DFT results

When titanium manganese oxide (TiMnO<sub>3</sub>) in R3c, #161 (at p = 7.5 GPa) is calculated with DFT (PBEsol), the largest spin moment on one atom is 3.976 μB. In the lab, TiMnO3 (R3c) at ambient pressure shows an ordered moment of 3.9 μB (for Mn, at 2 K, by neutron diffraction).
When lithium nickel bromide (Li<sub>2</sub>NiBr<sub>5</sub>) in Cm, #8 ((010) plane strained biaxially by -1.6%) is calculated with HSE06 hybrid DFT, the largest spin moment on one atom is 0.982 μB.